FeRh<sub>2</sub>Pt<sub>6</sub> in P4<sub>2</sub>/mnm, no. 136 / r²SCAN / energy above hull 2 meV/atom / cohesive energy 5.67 eV/atom / states at Fermi level 0.83 per eV per atom / unenhanced Sommerfeld coefficient 17.55 mJ/(mol K²) / density 18.01 g/cm³ / formation energy with spin-orbit coupling -0.149 eV/atom
AlB2-type vanadium diboride (VB2) / PBEsol+DMFT / electronic heat capacity coefficient γ 3.513 mJ/(mol K²) [experiment: Sommerfeld coefficient = 4.74 mJ/(mol K²)]
LuMn<sub>4</sub>P<sub>2</sub> in P4<sub>2</sub>/mnm, no. 136 / r²SCAN / energy above hull 39 meV/atom / cohesive energy 4.15 eV/atom / states at Fermi level 0.55 per eV per atom / unenhanced Sommerfeld coefficient 9.03 mJ/(mol K²) / density 7.74 g/cm³
FePbGe in Ima2 / PBEsol+DMFT / electronic heat capacity coefficient γ 64.89 mJ/(mol K²)
YHfRh in Pnma, no. 62 / r²SCAN / energy above hull 0.0 meV/atom / cohesive energy 5.98 eV/atom / states at Fermi level 0.81 per eV per atom / unenhanced Sommerfeld coefficient 5.73 mJ/(mol K²) / density 9.30 g/cm³ / formation energy with spin-orbit coupling -0.678 eV/atom
HfRu2B2 in I4/mmm, at 12 GPa / PBEsol+DMFT / electronic heat capacity coefficient γ 6.410 mJ/(mol K²)
Co<sub>4</sub>CuAg in P4/mmm, no. 123, 1/1 superlattice / PBEsol+DMFT / electronic heat capacity coefficient γ 145.20 mJ/(mol K²)
IrTe2 in Pa-3, spin-orbit: if heavy / Eliashberg theory (on r2SCAN's linear response, with PBEsol's spin-orbit correction) / superconducting temperature by isotropic Eliashberg theory 9.6 K / superconducting temperature by anisotropic Eliashberg theory in r2SCAN, with any correction for spin-orbit coupling 10.3 K / electron-phonon coupling λ 1.27 / logarithmic mean energy of the phonons that couple in r2SCAN, with any correction for spin-orbit coupling 9.5 meV / Sommerfeld coefficient γ in r2SCAN, with any correction for spin-orbit coupling 13.13 mJ/(mol K²) / London penetration depth without defects in r2SCAN, with any correction for spin-orbit coupling 88 nm [experiment: IrTe2 (C2/m): Sommerfeld coefficient = 1.8 mJ/(mol K²) (at low temperatures, from the heat capacity, on a polycrystal)]
Ti2ZnN in Cmcm / PBEsol+DMFT / electronic heat capacity coefficient γ 6.116 mJ/(mol K²)
TiNb<sub>3</sub>O<sub>6</sub> in R-3, no. 148 / first-order quasi-harmonic phonons in HSE06 (with r2SCAN's k-mesh correction) / mean linear thermal expansion at 300 K by HSE06 4.6 10⁻⁶/K / mean linear thermal expansion from 300 to 1000 K by HSE06 5.8 10⁻⁶/K / mean Grüneisen parameter at 300 K by HSE06 0.96 / thermal pressure coefficient at 300 K by HSE06 2.30 MPa/K / Reuss bulk modulus at 300 K by HSE06 164.8 GPa / heat capacity at constant pressure at 300 K by HSE06 189 J/(mol K)
TaVWSi<sub>6</sub> in Fmm2, no. 42 / PBEsol+DMFT / electronic heat capacity coefficient γ 6.948 mJ/(mol K²)
NiPd<sub>2</sub>Te<sub>2</sub> in Ibam, no. 72 / r2SCAN, harmonic / vibrational entropy at 298 K by r2SCAN 205.5 J/(mol K) / highest phonon at Γ without the LO shift by r2SCAN 261 cm⁻¹ / most imaginary phonon (negative, or 0 if there is none) by r2SCAN 0 cm⁻¹ / lowest optical phonon at Γ (negative if imaginary) by r2SCAN 62 cm⁻¹ / mean phonon frequency by r2SCAN 123 cm⁻¹ / zero-point energy by r2SCAN 22.9 meV per atom